DFT results

crystal & space group & system & functional & remark & result & experimental value \\
\hline
AlSnO3 & P-31m, trigonal & - & HSE06 & - & calculated minimum vertical gap between the valence and conduction bands 3.55 eV & - \\
BaBeSi2Te6 & I4/mcm, tetragonal & - & r²SCAN+rVV10 & - & average volume per atom 34 Å3/atom & - \\
BGa2AlN4 & P-42m & - & PBE+SOC & - & orientationally averaged effective hole mass (harmonic average) 0.605 mₑ & - \\
ScGe(001) & Cmcm, orthorhombic & - & r2SCAN & - & vacuum work function 3.7 eV & - \\
TmIr2B2 & Fddd, orthorhombic & - & PBE & 4f moments left out & magnetic moment per atom 0.0 μB/atom & - \\
B27 TiSi(100) & - & 6.5 Å thick layer & PBE & doubtful & vacuum work function 3.0 eV & - \\
Fe2O3 & Ima2 & - & r²SCAN+U & - & magnetic moment per atom 0.2 μB/atom & Fe2O3 (γ): saturation moment per atom = 0.472 μB (4.2 K) \\
Au3Cd & I4/mmm, tetragonal & - & r2SCAN & - & solar absorptance α_s (flat surface) 18 %; −ε′/ε″ (633 nm) 2.80; optical reflectance for 633 nm light 84 %; luminous transmittance in daylight (10 nm film) 45 %; variation of reflectance R with polarisation at 633 nm 2 points; intermediate principal plasma energy normalized to the largest 1 & - \\
KAg3Cl4 & Pm-3m & - & PBE & - & transverse sound velocity v_t of the polycrystalline aggregate 1.485 km/s; Θ_D (elastic) 173.0 K & - \\
SrBi2Se2S2 & R-3m, rhombohedral & - & HSE06+D3 & - & formation energy -1.0 eV atom⁻¹ & - \\
β-VO(SO4) & Pnma & - & r²SCAN+U & - & highest magnetic moment on any atom 0.74 Bohr magnetons; spontaneous magnetization 0.00 T; magnetic energy difference ΔE = E_other − E_FM (lowest-energy other order) -3 meV per magnetic atom & - \\
Li2ZrF6 & P-31m, trigonal & - & r²SCAN+rVV10 & - & frequency of the lowest-lying optical mode 162 cm⁻¹; highest zone-centre vibrational frequency including the LO shift 643 cm⁻¹; frequency of Li vibrating in phase with its periodic images 383 cm⁻¹ & - \\
GeS2 & P42/nmc & - & r²SCAN+rVV10 & - & calculated Kane energy E_P of the lowest direct interband transition 1.47 eV & - \\
LaMn2Ni4 & P63/mmc & - & r2SCAN & - & highest magnetic moment on any atom 3.93 Bohr magnetons; spontaneous magnetization 1.06 T; absolute value of the spin polarization at E_F 50 %; magnetic energy difference ΔE = E_other − E_FM (lowest-energy other order) 15 meV per magnetic atom & - \\
RbOH·3H2O & Amm2, orthorhombic & - & r²SCAN+rVV10 & - & average volume per atom 9 Å3/atom & - \\
Na7InS3 & P-3m1 & - & r²SCAN+rVV10 & - & intermediate principal plasma energy normalized to the largest 1 & - \\
SnB2O3F2 & P3, trigonal & - & r²SCAN+rVV10 & - & crystal density 4.56 g/cm³; ΔE vs. competing phases 59 meV atom⁻¹; cohesive energy 5.81 eV atom⁻¹ & - \\
Rb2PtC2 & P-3m1, trigonal & lattice fixed to that of Cs2PtC2 & WC & - & softest optical mode frequency at q = 0 (negative if unstable) 30.17 cm⁻¹ & - \\
Th6C & C2/m, monoclinic & - & r2SCAN & - & average volume per atom 29 Å3/atom & - \\
MgFe2O4 & R3m, rhombohedral & - & r2SCAN & - & highest magnetic moment on any atom 3.86 Bohr magnetons; spontaneous magnetization 0.79 T; magnetic energy difference ΔE = E_other − E_FM (lowest-energy other order) -191 meV per magnetic atom & MgFe2O4 (magnesioferrite, Fd-3m): saturation magnetisation = 0.138 T; MgFe2O4 (spinel, Fd-3m): ordered moment = 2.48 μB (for Fe, Fe3+ on octahedral B site, 14 mol% Mg on A sites, neutron diffraction) \\
cubic AlSb & - & +1.5% [111] uniaxial strain & PET-OMat-S (machine-learned potential) & - & average volume per atom 30 Å3/atom & unstrained AlSb (F-43m): volume = 28.86 Å³/atom (diffraction) \\
Li3AlAs2 & Ibam & - & r²SCAN with independent particles and HSE06's gap, where absorption reaches 1 per μm & by direct transitions alone, 0.76 eV above the indirect gap & photon energy at which the absorption coefficient reaches 1 μm⁻¹ 2.46 eV & - \\
ordered Sr0.5Ca0.5F2 & P4/mmm, tetragonal & compare: mixture & PBEsol & - & PBEsol equilibrium volume 14.58 Å3/atom; PBEsol formation enthalpy ΔH_f at 0 K -3.940 eV atom⁻¹ & - \\
WMoS2Se2 & Cm & sheet, 1 layer & PBE+D3(BJ) & - & energy of cleavage 0.5 J/m^2 & - \\
LiTiTe2 & P-3m1, trigonal & - & r²SCAN+rVV10 & the magnetic order is undecided & highest magnetic moment on any atom 0.92 Bohr magnetons; spontaneous magnetization 0.12 T; absolute value of the spin polarization at E_F 99 %; magnetic energy difference ΔE = E_other − E_FM (lowest-energy other order) 2 meV per magnetic atom & - \\
BiTaO4 & C2/c, monoclinic & - & r²SCAN+D3 & - & crystal density 9.13 g/cm³; ΔE vs. competing phases 9 meV atom⁻¹ & BiTaO4 (phase not stated): density = 9.149 g/cm³ (from XRD lattice parameters) \\
BaZnSbH & P3m1, trigonal & - & r2SCAN & - & crystal density 5.74 g/cm³; ΔE vs. competing phases -101 meV atom⁻¹; cohesive energy 2.92 eV atom⁻¹ & - \\
rock-salt PbSe & Fm-3m & +3.6% uniaxial strain along [001] & GFN1-xTB (tight binding) & - & average volume per atom 27 Å3/atom & unstrained PbSe (Fm-3m): volume = 28.71 Å³/atom (diffraction) \\
TiWAl6 & P4/mmm, tetragonal & - & r2SCAN & - & magnetic moment per atom 0.0 μB/atom & - \\
ordered Sc0.5Al0.5N & P4/mmm, tetragonal & - & GLLB-SC & - & calculated direct band gap 2.245 eV & - \\
BeBO2F & Pna21, orthorhombic & - & r2SCAN & - & crystal density 2.79 g/cm³; ΔE vs. competing phases 43 meV atom⁻¹; cohesive energy 6.22 eV atom⁻¹ & - \\
NbMo2Pt & P42/mmc, tetragonal & - & PBEsol & - & density of states within about 0.2 eV of the Fermi energy 1.196 states/eV per atom; shear modulus (VRH average) 96.17 GPa; Young's modulus (Voigt–Reuss–Hill average) 257.4 GPa; C11 498.6 GPa; C12 157.6 GPa; C13 152.0 GPa & - \\